Simulation summary

Crystal & Space group & Case & expt. & Theory & Remark & Result \\
\hline
alpha-alane (AlH$_{3}$) & - & ε$_{biax}$ = +1.5% in the (0001) plane, all other strains zero & unstrained AlH3 (R-3c): optical gap 3.72 eV (powder, UV-vis diffuse reflectance absorption edge) & GW (G0W0@PBE) & - & calculated E$_{g}$^dir 4.594 eV \\
ZrPd$_{2}$Si$_{2}$ (103) & I4/mmm & - & - & DFT-r2SCAN & - & surface energy γ 1.4 J m⁻² \\
LiNiH & P4/mmm & - & - & DFT-r2SCAN & - & mass density 4.56 g/cm3; cohesion energy 2.94 eV atom⁻¹; DOS at the Fermi level 0.333 per eV per atom \\
Mn$_{3}$NCl$_{3}$ & Pm$\bar{3}$m & cell parameters taken from Mg$_{3}$NCl$_{3}$ & - & DFT-PBEsol & - & calculated band-gap energy 0.0 eV \\
RuNi & P4/mmm & - & - & DFT-r2SCAN & - & average volume per atom 12 Å3/atom \\
BN & F$\bar{4}$3m & ε_[110] = -1%, uniaxial & unstrained BN (cubic, F-43m): band gap 6.4 eV & GW (G0W0@PBE) & - & calculated band-gap energy 6.0 eV \\
CsCeIO$_{6}$ & P312 & - & - & DFT-HSE06 & - & calculated band-gap energy 3.6 eV \\
KReO$_{4}$ & I4$_{1}$/amd & - & KReO4 (tetragonal, I41/a): density 4.68 g/cm³ & DFT-r2SCAN & - & mass density 4.15 g/cm3; energy relative to competing phases 32 meV/atom; cohesion energy 5.32 eV atom⁻¹ \\
Ca$_{2}$Mn$_{2}$(CN$_{2}$)N$_{2}$ & R$\bar{3}$m & - & - & r²SCAN+rVV10 & - & maximum magnetic moment on an individual atom 3.45 μ_B; J$_{s}$ 0.00 T; energy of the lowest non-ferromagnetic order relative to the ferromagnetic state -690 meV per magnetic atom \\
Si$_{2}$O$_{3}$F$_{2}$ & Fdd2 & - & - & DFT-HSE06 & - & calculated band-gap energy 8.0 eV \\
Mn$_{4}$AlB$_{4}$ & Immm & - & - & DFT-r2SCAN & - & shear modulus 152.7 GPa; elastic modulus (E) 345 GPa \\
KO3Br & R3m & +3.6% biaxial strain in the (0001) plane & - & DFT-PBEsol & - & lowest zone-centre optic mode frequency (negative when imaginary) 81.29 cm⁻¹ \\
KBiO2 & C2/c & - & - & HSE06 with spin-orbit coupling & - & E$_{g}$ (HSE06+SOC) 2.54 eV; HSE06 spin splitting at the valence band maximum 0.000 meV; Rashba parameter at the valence band maximum (HSE06) 0.00 eV Å; conduction-band-edge spin splitting calculated with HSE06 0.000 meV; HSE06 Rashba coefficient α$_{R}$ at the CBM 0.00 eV Å; valence-band-edge valley splitting calculated with HSE06 0.000 meV \\
CaMn5As4 & P-3m1 & - & - & DFT-r2SCAN & - & mass density 5.08 g/cm3; cohesion energy 3.63 eV atom⁻¹ \\
cubic SrVO$_{3}$ & Pm$\bar{3}$m & - & - & DFT-r2SCAN & - & calculated band-gap energy 0.0 eV \\
rock-salt LiCl & - & - & band gap 9.5 eV (rock-salt, approximate) & DFT-HSE06 & - & calculated minimum direct band gap 7.78 eV \\
SnO (dopant: Na, doping density: 10^15.4/cm³, growth: 450 °C at anion share 0.2) & - & - & - & VASP (PBEsol with hybrid band edges) & - & log₁₀(p/cm⁻³) 16.22; log₁₀ solid solubility (cm⁻³) 18.48; supersaturation Δμ -0.463 eV \\
TaTiMo$_{2}$ & P2/m & cell parameters taken from TaWMo$_{2}$ & - & optB88-vdW & - & calculated band-gap energy 0.0 eV \\
NiCd$_{2}$ & P4/mmm & - & - & DFT-r2SCAN & - & compression modulus 86 GPa \\
MgZnSe2 & P3m1 & - & - & DFT-PBEsol & - & mean long-wavelength refractive index 2.443 \\
KAuPo & P6$_{3}$/mmc & - & - & r²SCAN with spin-orbit coupling & - & r²SCAN bandgap E$_{g}$ with SOC 0.47 eV; r2SCAN topological gap 0.47 eV \\
tetragonal rutile SnO$_{2}$ & - & at p = 6 GPa & SnO2 (P42/mnm) at ambient pressure: Young's modulus 263 GPa (298 K), C11 262 GPa (single crystal, ultrasonic pulse superposition); SnO2 (cassiterite (rutile structure), P42/mnm) at ambient pressure: shear modulus 101.8 GPa (298 K, isotropic average), C12 177.2 GPa (298 K) & DFT-PBEsol & - & harmonic mean of the directional hole effective masses 1.346 m0; Voigt–Reuss–Hill shear modulus 85.80 GPa; modulus of elasticity (Hill average) 227.9 GPa; C$_{11}$ 252.2 GPa; C$_{12}$ 202.9 GPa \\
BeSiCS & - & nanosheet, double layer, interlayer rotation 180°, S at the C top site & - & PBE+D3 & - & bilayer binding energy 0.274 J m⁻² \\
inverse perovskite Sr$_{3}$NSb & - & - & - & DFT (LDA) & - & average volume per atom 26 Å3/atom \\
AgSCN & C2/m & - & AgSCN (C2/c): highest zone-centre phonon 2150 cm⁻¹ (powder, Raman) & r²SCAN+D4 & without LO-TO splitting & highest phonon wavenumber at q = 0 (without LO–TO splitting) 2193 cm⁻¹ \\
KGeBr$_{2}$F & P2$_{1}$/m & - & - & r²SCAN+rVV10 & - & average volume per atom 31 Å3/atom \\
Cs$_{3}$SnF$_{5}$ & Amm2 & - & - & DFT-r2SCAN & - & average volume per atom 26 Å3/atom \\
ScAlO$_{3}$ & R3c & - & - & DFT-PBEsol & - & static dielectric constant 15 \\
Au3Pd/Re/Pt(111), 200 °C & - & - & - & RPBE & - & d-band centre (ε$_{d}$) -3.88 eV; E$_{exch}$ with layer 2 (minimum) 1.40 eV \\
CsReF$_{8}$ & P4/nmm & - & - & DFT-r2SCAN & - & mass density 4.94 g/cm3; cohesion energy 4.02 eV atom⁻¹ \\
TlI & Fm-3m & - & TlI (orthorhombic, Cmcm): static permittivity 20.7 (293 K, at 10 kHz) & DFT-r2SCAN & - & static dielectric constant 17 \\
LiTiNi$_{2}$ & Fm$\bar{3}$m & - & - & r²SCAN, from the optical spectrum & - & plasma frequency of the conduction electrons 5.85 eV \\